Sc3RuSi3 in C2/m, #12, temperature: 300
functional: PET-MAD, anharmonic (SCPH), at 300 K, on a structure that the potential relaxed and DFT didn't
volume at 300 K from SCPH with a machine-learned potential: 17.56 Å³/atom
vibrational entropy at 300 K from SCPH with a machine-learning potential: 175.7 J/(mol K)

Hf3AlN in Cmcm, #63, temperature: 300
functional: PET-OMAD, anharmonic (SCPH), at 300 K, on a structure that the potential relaxed and DFT didn't
volume at 300 K from SCPH with a machine-learned potential: 16.52 Å³/atom
vibrational entropy at 300 K from SCPH with a machine-learning potential: 147.5 J/(mol K)

SrO2 in I4/mmm, #139, temperature: 300
functional: PET-MAD, anharmonic (SCPH), at 300 K, on a structure that the potential relaxed and DFT didn't
volume at 300 K from SCPH with a machine-learned potential: 14.28 Å³/atom
vibrational entropy at 300 K from SCPH with a machine-learning potential: 78.3 J/(mol K)
experiment: volume = 13.76 Å³/atom (diffraction), standard entropy = 13 cal/(mol K) (single crystal, 298 K)

Sc2N in R-3m, temperature: 300
functional: PET-OMAD, anharmonic (SCPH), at 300 K, on a structure that the potential relaxed and DFT didn't
volume at 300 K from SCPH with a machine-learned potential: 15.66 Å³/atom
vibrational entropy at 300 K from SCPH with a machine-learning potential: 58.8 J/(mol K)

Ti4Co7Si6 in Im-3m, #229, temperature: 300
functional: PET-MAD, anharmonic (SCPH), at 300 K, on a structure that the potential relaxed and DFT didn't
volume at 300 K from SCPH with a machine-learned potential: 12.19 Å³/atom
vibrational entropy at 300 K from SCPH with a machine-learning potential: 386 J/(mol K)